Simulation summary

r²SCAN predicts that neutral Cu at an interstitial site in BaSrGa4O8 [P-31m] (42-atom cell) has a calculated widest gap near the Fermi level of 1.998 eV and a calculated gap between filled and empty levels of 0.000 eV.
r²SCAN gives Mn substituting for Cu in Na5CuO2S [P4/mmm] (1 in 4) a calculated widest gap near the Fermi level of 1.448 eV and a calculated gap between filled and empty levels of 1.448 eV.
r²SCAN predicts that Al2O3 [Pm] has a calculated widest gap near the Fermi level of 5.215 eV and a calculated gap between filled and empty levels of 5.215 eV. When Al2O3 (α (corundum), R-3c) is measured, the band gap is 9.0 eV (approximate value).
HSE06 predicts that SrZnC2N4 [P21/m] has a calculated widest gap near the Fermi level of 4.350 eV and a calculated gap between filled and empty levels of 4.350 eV.
r²SCAN0 gives Er incorporated on the Gd sublattice (site 2 of 2) in cubic Gd2O3 (1 in 16) (remark: doubtful) a calculated widest gap near the Fermi level of 6.060 eV. In the lab, undoped Gd2O3 (Ia-3) shows a band gap of 5.2 eV.
HISS predicts that Zn substituting for Ga (next to 1 In, 1 S and 2 Se) in a sheet of InGa3Se3S (1 in 12) has a calculated widest gap near the Fermi level of 1.540 eV, a calculated gap between filled and empty levels of 1.129 eV, a net spin moment of the cell of 1 μB and a largest spin moment on one atom of 0.159 μB.
HSE06 gives Sr incorporated on the Cs sublattice (5-fold site) in Cs3MnO3 [P1] (1 in 12) a calculated widest gap near the Fermi level of 1.928 eV, a calculated gap between filled and empty levels of 0.630 eV, a net spin moment of the cell of 1 μB and a largest spin moment on one atom of 3.350 μB.
PBE0 predicts that Ga incorporated on the Si sublattice in clinopyroxene CaMnSi2O6 (1 in 8) (remark: not the ground state) has a calculated widest gap near the Fermi level of 2.484 eV, a calculated gap between filled and empty levels of 1.047 eV, a net spin moment of the cell of 19 μB and a largest spin moment on one atom of 4.407 μB.
AK13 gives Se incorporated on the Te sublattice (5-fold site) in CsRbTe3 [Cc] (1 in 18) a calculated widest gap near the Fermi level of 0.931 eV and a calculated gap between filled and empty levels of 0.931 eV.
HSE12 gives Sc substituting for Cu (site 2 of 2) in Cu3Nb2O8 [P-1] (8.33% Sc) (remark: not the ground state; doubtful) a calculated widest gap near the Fermi level of 2.528 eV. Experimentally, Cu3Nb2O8 (P-1) has a band gap of 2.5 eV (film, 145 nm, 295 K, UV-vis absorption edge).
optB86b-vdW gives a neutral Se-site vacancy in Cd4S3Se [P-4m2] (32-atom cell) a calculated widest gap near the Fermi level of 1.236 eV and a calculated gap between filled and empty levels of 1.236 eV.
GW (G0W0@r²SCAN) predicts that N substituting for P in Ga4PAsSb2 [I-4] (1 in 4) has a calculated widest gap near the Fermi level of 0.670 eV and a calculated gap between filled and empty levels of 0.670 eV.
HSE06 predicts that neutral Ar at an interstitial site in LiRhSe2 [P-3m1] (36-atom cell) has a calculated widest gap near the Fermi level of 1.242 eV and a calculated gap between filled and empty levels of 1.242 eV.
r²SCAN gives La2Cd2PSbO2 [P4mm] a calculated widest gap near the Fermi level of 1.209 eV and a calculated gap between filled and empty levels of 1.209 eV.
HSE06 gives Zn incorporated on the Nb sublattice in ilmenite-type LiNbO3 (12.5% Zn) (remark: doubtful) a calculated widest gap near the Fermi level of 2.596 eV. As measured, undoped LiNbO3 (R3c) has a band gap of 4.0 eV (approximate).
DD-RSH-CAM+SOC predicts that Cd8Se7Te [Pm] has a calculated widest gap near the Fermi level of 1.388 eV and a calculated gap between filled and empty levels of 1.388 eV.